First-principles data

## CsMg4P2Sb [P4/mmm, tetragonal]
r²SCAN+rVV10 shifted to the HSE06 gap results
ordinary refractive index at 589 nm: 2.92
index of refraction for c-polarized light (589 nm): 2.94

## CdC10N2H8Br2 [Cmmm, orthorhombic]
r²SCAN+rVV10 shifted to the HSE06 gap results
real part of the refractive index for E ∥ a at 589 nm: 2.08
refractive index for 589 nm light polarised parallel to the b-axis: 2.00
index of refraction for c-polarized light (589 nm): 1.67

## Cl8H2RbV [P-1, triclinic]
r²SCAN+rVV10 shifted to the HSE06 gap results
n(589 nm, E ⊥ ab): 2.67
refractive index at 589 nm in a direction 16° from the b axis: 3.28
refractive index at 589 nm in a direction 8° from the a axis: 3.47

## calcium carbonate [P-1, triclinic]
r²SCAN shifted to the HSE06 gap results
refractive index at 589 nm at 31° to the c axis: 1.52
refractive index at 589 nm in a direction 45° from the b axis: 1.70
refractive index at 589 nm in a direction 46° from the b axis: 1.71

## CsCdAuS2 [Cmme]
r²SCAN+rVV10 shifted to the HSE06 gap results
real part of the refractive index for E ∥ a at 589 nm: 2.39
refractive index for 589 nm light polarised parallel to the b-axis: 2.34
index of refraction for c-polarized light (589 nm): 2.41

## Li2CdGeCl6 [R3]
r²SCAN shifted to the HSE06 gap results
ordinary refractive index at 589 nm: 2.01
index of refraction for c-polarized light (589 nm): 2.00

## perovskite manganese titanate
r²SCAN+U shifted to the HSE06 gap results
real part of the refractive index for E ∥ a at 589 nm: 2.54
refractive index for 589 nm light polarised parallel to the b-axis: 2.48
index of refraction for c-polarized light (589 nm): 2.50
measured: MnTiO3 (R-3): refractive index 2.48 (at 589 nm, in the basal plane); MnTiO3 (pyrophanite, R-3): refractive index 2.21 (single crystal, at 589 nm, along c, relative to air)

## BeRb4Sb2 [R-3m, rhombohedral]
r²SCAN+rVV10 shifted to the HSE06 gap results
ordinary refractive index at 589 nm: 2.43
index of refraction for c-polarized light (589 nm): 3.18

## Ag2Mn3O14P4 [P-1, triclinic]
r²SCAN+U shifted to the HSE06 gap results
refractive index at 589 nm at 21° to the c axis: 1.75
refractive index at 589 nm in a direction 17° from the b axis: 1.76
refractive index at 589 nm in a direction 27° from the a axis: 1.78

## AsBr4Tl [C2/c, monoclinic]
r²SCAN+rVV10 shifted to the HSE06 gap results
refractive index for 589 nm light polarised parallel to the b-axis: 2.36
refractive index at 589 nm in a direction 13° from the a axis: 2.42
refractive index at 589 nm at 45° to the c axis: 2.89

## BaCl6NaSc [P-31c, trigonal]
r²SCAN+rVV10 shifted to the HSE06 gap results
ordinary refractive index at 589 nm: 1.72
index of refraction for c-polarized light (589 nm): 1.71

## AcBaN4Np [I4mm, tetragonal]
r²SCAN shifted to the HSE06 gap results
ordinary refractive index at 589 nm: 3.65
index of refraction for c-polarized light (589 nm): 3.25

## C16H10AgF6N4O2Sb [P-1, triclinic]
r²SCAN+rVV10 shifted to the HSE06 gap results
refractive index at 589 nm in a direction 16° from the a axis: 1.51
refractive index at 589 nm at 37° to the c axis: 1.86
refractive index at 589 nm in a direction 23° from the b axis: 1.96

## Po2RbSc [R-3m, rhombohedral]
r²SCAN shifted to the HSE06 gap + SOC results
ordinary refractive index at 589 nm: 3.31
index of refraction for c-polarized light (589 nm): 3.08

## PbNp2O8 [C2/m]
r²SCAN shifted to the HSE06 gap + SOC results
refractive index at 589 nm in a direction 28° from the a axis: 2.47
refractive index at 589 nm at 41° to the c axis: 2.75
refractive index for 589 nm light polarised parallel to the b-axis: 3.67

## La2O6W [P2_12_12_1, orthorhombic]
r²SCAN shifted to the HSE06 gap results
real part of the refractive index for E ∥ a at 589 nm: 2.13
refractive index for 589 nm light polarised parallel to the b-axis: 2.12
index of refraction for c-polarized light (589 nm): 2.12